* Ti6IrZn (space group Pm-3): DFT (r2SCAN) θ<sub>CW</sub> 203 K
* Co1 F6 Ge2 (space group C2/c): r2SCAN+U θ<sub>CW</sub> 5.7 K
* Na6PdF8 (space group Fm-3m): DFT (r2SCAN) θ<sub>CW</sub> -8.3 K
* MnSbO4 (space group Cmmm): DFT (r2SCAN) θ<sub>CW</sub> -249 K
* O4 Rb2 Tc1 (space group Pnma): DFT (r2SCAN) θ<sub>CW</sub> 2.5 K
* Cl6 Na2 W1 (space group P2<sub>1</sub>/c): r2SCAN+U+rVV10 θ<sub>CW</sub> -4.1 K
* Cs2 F12 K1 Pd3 (space group C2): DFT (r2SCAN) θ<sub>CW</sub> -475 K
* Cl6 Fe1 Zr1 (space group C2/c): r2SCAN+U+rVV10 θ<sub>CW</sub> -2.3 K
* Mn1 O6 Sb1 V1 (space group Pbcn): r2SCAN+U θ<sub>CW</sub> 5.5 K
* Cl6 K2 W1 (space group C2/m): r2SCAN+U+rVV10 θ<sub>CW</sub> -12 K [experimental value: Cl6 K2 W1 (Fm-3m): Curie-Weiss temperature = -180 K]
* C1 In1 Mn1 Y2 (space group P4/mmm): DFT (r2SCAN) θ<sub>CW</sub> -711 K, largest spin-wave velocity 93 km s⁻¹
* F11 Li6 O1 V2 (space group P1): r2SCAN+U θ<sub>CW</sub> 134 K
* Al1 Cd1 Gd3 S7 (space group P6<sub>3</sub>): DFT (r2SCAN) θ<sub>CW</sub> -5.7 K
* Cr1 Cu1 O2 (space group P6<sub>3</sub>/mmc): r2SCAN+U θ<sub>CW</sub> -39 K [experimental value: Cr1 Cu1 O2 (R-3m): Curie-Weiss temperature = -211 K (for Cr)]
* C<sub>6</sub>H<sub>20</sub>CuNiO<sub>16</sub> (space group P-1): r2SCAN+U+rVV10 θ<sub>CW</sub> -0.15 K
* Ba3 Cr2 O9 Ta1 (space group Ama2): r2SCAN+U θ<sub>CW</sub> 327 K